The first ionization energy of Sb is 831 kJ/mol.

The first ionization energy of the Te atom is 869 kJ/mol.

I has a first ionization energy of 1008 kJ/mol.

For Xe, the first ionization energy is 1170 kJ/mol.